Computed values

Crystal & Space group & System & Method & Remark & Result & measured \\
\hline
VPtGe & P21/m & +4.5% biaxial strain in the (100) plane & PET-OMat-S (machine-learned potential) & - & lowest optical-branch frequency at the BZ center (negative for an imaginary mode) 73.02 cm^-1 & - \\
cubic Ba3 In4 Rh4 & I-43m, no. 217 & - & r2SCAN & - & formation energy per atom -0.53 eV atom⁻¹ & - \\
L21 TiFe$_2$Sn & - & - & BEEF-vdW & - & mean atomic volume 13.8 Å³/atom & volume 13.96 Å³/atom (diffraction) \\
tetragonal In2 Ni1 Rh1 & P4/mmm, no. 123 & - & r2SCAN & - & partial DOS of Ni 3d states at E$_F$ per eV and Ni atom 0.59; partial DOS of Rh 4d states at E$_F$ per eV and Rh atom 0.73; partial DOS of In 5s states at E$_F$ per eV and In atom 0.040; partial DOS of In 5p states at E$_F$ per eV and In atom 0.23 & - \\
amorphous Si$_{0.8}$Al$_{0.2}$N$_{1.27}$/GaN heterojunction & - & - & dielectric-dependent PBE0 & a learned potential made the glass & computed insulator band gap 4.904 eV & - \\
orthorhombic Ag5 Ru1 Y6 & Cmmm, no. 65 & - & r2SCAN & - & d$_{NN}$(Y–Ru) 2.98 Å; d$_{NN}$(Y–Ag) 3.05 Å & - \\
chalcopyrite LiGaTe$_2$ & - & - & PBEsol & - & computed direct band gap 1.72 eV & band gap 2.31 eV (chalcopyrite) \\
orthorhombic Ca1 Cr1 Mg14 O16 & Pmmm, no. 47 & - & r2SCAN+U & - & effective mass of electrons 2.30 m₀ & - \\
triclinic F8 K1 Sn2 V1 & P-1, no. 2 & - & r2SCAN+U+rVV10 & - & μ$_{0M}$ 0.13 T & - \\
rhombohedral Cu1 Ir2 Sn4 & R-3m, no. 166 & - & r2SCAN & - & CIELAB lightness 78; colour parameter a* -1; b* value 2; chroma (C*$_{ab}$) 2 & - \\
monoclinic F7 Ge1 In1 & P2$_1$, no. 4 & at T = 300 K & r2SCAN & - & frequency below which phonons contribute 50% of κ$_L$ in 100 nm grains 67 cm^-1; frequency below which phonons contribute 90% of κ$_L$ in 100 nm grains 457 cm^-1 & - \\
cubic S1 Zn1 & F-43m, no. 216 & temperature: 300 & Boltzmann equation in PET-MAD, on a structure that the potential relaxed and DFT didn't & - & relative weight of the Wigner coherence term in κ$_{lat}$ at 300 K (BTE with an ML interatomic potential) 1.19 %; 4ph share of the total scattering rate of heat-carrying phonons at 300 K (phonon BTE with an ML potential) 23.4 %; mean free path above which phonons carry half of the heat at 300 K (Boltzmann transport, machine-learned potential) 411.7 nm; a-axis lattice thermal conductivity at 300 K (BTE, machine-learned potential) 44.33 W/(m K); BTE-calculated LTC along the b axis at 300 K using a machine-learning force field (MLFF) 44.33 W/(m K); lattice thermal conductivity along [001] at 300 K obtained by solving the BTE with MLIP force constants 44.33 W/(m K) & thermal conductivity 0.27 W/(cm K), or 27 W/(m K) (cubic, 300 K), thermal conductivity 26.6 W/(m K) (cubic, single crystal, 298 K) \\